Calculated properties

Task: estimate the r2SCAN meta-GGA result for Sr3In7Ga4 [C2/m].
Answer: nearest neighbours (In–Ga) 2.75 Å and nearest neighbours (Sr–Ga) 3.36 Å

Task: estimate the BEEF-vdW result for trimagnesium dinitride [R-3c].
Answer: calculated smallest direct gap 1.381 eV
When Mg3N2 (Ia-3) is measured, the band gap is 2.8 eV.

Q: What does r²SCAN+rVV10 with HSE06 band edges give for an YSi(111)/AlN(10-10) stack (remark: this method failed a lab check: a barrier's change between two metals on one substrate)?
A: The electron barrier is 2.54 eV and the hole barrier is 3.11 eV.

Q: What does r²SCAN+rVV10 shifted to the HSE06 gap give for La3BiSe6 [Cmc2_1]?
A: The calculated onset above band gap is 0.14 eV, the onset of direct absorption at 10 per μm is 2.36 eV, the direct absorption at 589 nm is 0.15 per μm and the efficiency of an ideal solar cell 0.5 μm thick by direct absorption is 18.3 %.